{"compound": "HgP2", "space_group": "P-3m1", "method": "HSE06", "remark": "without spin-orbit coupling", "theoretical band-gap energy [eV]": 0.1}
{"compound": "O₈TiZr₃", "space_group": "P4̄3m, cubic", "system": "+1.2% biaxial strain in the (001) plane", "method": "PBEsol", "strain energy per atom [meV per atom]": 3.807, "mean biaxial stress (tension positive) [GPa]": 4.954}
{"compound": "NaO₈S₂Tm", "space_group": "P2₁/m, monoclinic", "method": "r2SCAN", "energy spacing of the two uppermost valence bands [eV]": 0.00}
{"compound": "P-4m2 Si3Ge(110) [diamond structure (100)] on C2221 Y3TaO7(010)", "method": "r2SCAN+rVV10 with HSE06 band edges", "valence band lineup (Si₃Ge measured from Y₃TaO₇) [eV]": 3.02, "conduction band lineup (Si₃Ge measured from Y₃TaO₇) [eV]": -1.22}
{"compound": "Au₃Sr₂Zn₅", "space_group": "Ibam, orthorhombic", "method": "r2SCAN", "Fermi-level DOS including spin-orbit effects [per eV per atom]": 0.43}
{"compound": "H₇LiMg₂Ru", "space_group": "P6₃/mmc, hexagonal", "method": "r2SCAN", "DOS effective mass m_d* of the conduction band [m₀]": 1.8, "conduction-band effective DOS at 300 K [cm⁻³]": 6e+19, "energy separation between the two lowest conduction bands [eV]": 0.47, "hole effective mass m_h* [m₀]": 5.9, "hole density-of-states effective mass [m₀]": 10, "valence band effective density of states N_v at 300 K [cm⁻³]": 8.2e+20}
{"compound": "Fe₂O₅SrY", "space_group": "P4/mmm, tetragonal", "method": "N12", "remark": "doubtful", "heat of formation [eV per atom]": -2.1}
{"compound": "Au₃Cu₂Pd₂", "space_group": "C2/m, monoclinic", "method": "r2SCAN", "DOS at the Fermi level [per eV per atom]": 0.29}
{"compound": "aluminum orthophosphate", "space_group": "C2, monoclinic", "method": "r2SCAN", "volume [Å^3/atom]": 16, "expt.": "volume = 15.72 Å³/atom (diffraction)"}
{"compound": "Tm3Pt", "space_group": "Pnma", "system": "no spin", "method": "r2SCAN", "calculated density [g cm⁻³]": 11.25, "total density of states (TDOS) at E_F [per eV per atom]": 0.969}
{"compound": "cobalt(III) fluoride", "space_group": "C2/c, monoclinic", "method": "r2SCAN+U", "remark": "without LO-TO splitting", "maximum zone-center phonon frequency (no LO-TO splitting) [cm⁻¹]": 623}
{"compound": "Co₈Sn₄Y₃", "space_group": "P6₃mc, hexagonal", "method": "r2SCAN", "logarithmic volume derivative of the magnetic moment": 1.19, "incompressibility K [GPa]": 113}
{"compound": "AuCd₂NaS₄", "space_group": "Cmmm, orthorhombic", "method": "r2SCANh", "magnetic moment per atom [Bohr magnetons per atom]": 0.0}
{"compound": "F₆Mg₂V", "space_group": "P4₂/mnm, tetragonal", "method": "r2SCAN+U", "bulk modulus B_0 [GPa]": 105}
{"compound": "BiO₈ScV₂", "space_group": "P3̄m1, trigonal", "system": "electrons as charge carriers", "method": "r2SCAN with spin–orbit coupling", "(S²σ/τ)_max at T = 300 K [×10¹⁰ W/(m K² s)]": 8.4, "(S²σ/τ)_max at T = 600 K [×10¹⁰ W/(m K² s)]": 15, "(S²σ/τ)_max at T = 900 K [×10¹⁰ W/(m K² s)]": 18}
{"compound": "K3CrW2O9", "space_group": "P-3m1", "method": "r2SCAN+U", "heat of formation [eV per atom]": -2.3}
{"compound": "Ba₂SiTe₄", "space_group": "P2₁, monoclinic", "method": "r2SCAN", "calculated density [g cm⁻³]": 5.03, "E_hull (compound itself excluded from the hull) [meV per atom]": -4, "E_coh per atom [eV per atom]": 3.83, "expt.": "Ba2SiTe4 (monoclinic, P21/m): density = 5.2 g/cm³ (calculated from lattice parameters, X-ray)"}
{"compound": "AuMgNi₄", "space_group": "F4̄3m, cubic", "method": "r2SCAN", "magnetic moment per atom [Bohr magnetons per atom]": 0.3}
{"compound": "Ag₂GeSr₂", "space_group": "C2/c, monoclinic", "method": "r2SCAN", "lightness in the CIE L*a*b* color space": 79, "CIE a*": -2, "CIELAB b*": 3, "C*": 3}
{"compound": "CoMn", "space_group": "Pm3̄m, cubic", "method": "Meep, on r2SCAN", "wire-grid polarisation extinction ratio for 365 nm light [dB]": 38.3, "transmittance of the wire-grid polariser at a wavelength of 365 nm [%]": 67}
{"compound": "a-Si₀.₇₂₂N₀.₂₇₈:H (10 at.% H, 2.243 g/cm3)", "method": "r2SCAN with HSE06's shift", "remark": "a learned potential made the glass; this method failed a lab check: refractive index", "n (λ = 633 nm)": 3.262}
{"compound": "α-zirconium molybdate", "method": "r2SCAN+rVV10", "m_n* parallel to the (001) plane [m₀]": 0.72, "electron mass parallel to the c-axis [m₀]": 5.9}
{"compound": "Hf₄PtZn", "space_group": "Cmmm, orthorhombic", "method": "HSE06", "density of states within about 0.2 eV of the Fermi energy [states/eV per atom]": 0.483}
{"compound": "bixbyite indium sesquioxide", "space_group": "Ia3̄, cubic", "system": "P-on-O substitution, in the growth that favours it most", "method": "r2SCAN with HSE06 band edges", "remark": "further charges may be stable", "formation energy (charge 0, Fermi level at VBM) [eV]": 4.03, "formation energy (charge -1, Fermi level at VBM) [eV]": 7.21}
{"compound": "thorium diselenide", "space_group": "Pnma, orthorhombic", "system": "at 600 K", "method": "r2SCAN+rVV10", "third-order anharmonic force in classically sampled thermal configurations as a percent of the harmonic force": 22, "percentage contribution of four-phonon processes to the scattering of heat-carrying phonons": 15, "percentage contribution of tunneling to thermal conductivity": 21}
{"compound": "amorphous Hf95Ge5 oxide", "method": "r2SCAN+rVV10", "remark": "a learned potential made the glass", "harmonic lattice specific heat C_V at 500 K [J/g·K]": 0.325, "harmonic lattice specific heat C_V at 600 K [J/g·K]": 0.336}
{"compound": "AgGaMgSe₃", "space_group": "Cm, monoclinic", "system": "Tb-on-Ag substitution, in the growth that favours it most", "method": "r2SCAN+rVV10 with HSE06 band edges", "remark": "further charges may be stable", "formation energy with the Fermi level at midgap [eV]": 2.26}
{"compound": "SrGe2I6", "space_group": "C2/m", "method": "HSE12", "theoretical smallest direct gap [eV]": 3.316}
{"compound": "lead(II) telluride", "space_group": "P6₃/mmc, hexagonal", "system": "+1.6% uniaxial strain along [11-20]", "method": "PBEsol", "strain energy per atom [meV per atom]": 0.893, "uniaxial tensile stress (negative in compression) [GPa]": 0.470}
{"compound": "HfPdZr", "space_group": "P4/mmm, tetragonal", "method": "r2SCAN", "heat of formation [eV per atom]": -0.5}
{"compound": "CaMg₃", "space_group": "P6₃/mmc, hexagonal", "method": "r2SCAN", "unsigned quadrupole coupling constant (QCC) of Mg [MHz]": 2.39, "highest Mg NQR frequency [MHz]": 0.707}
{"compound": "C₄H₄CuO₆", "space_group": "P2₁2₁2, orthorhombic", "method": "r2SCAN+rVV10", "formation energy relative to the convex hull [meV per atom]": 160, "E_coh per atom [eV per atom]": 4.91, "calculated density [g cm⁻³]": 2.73}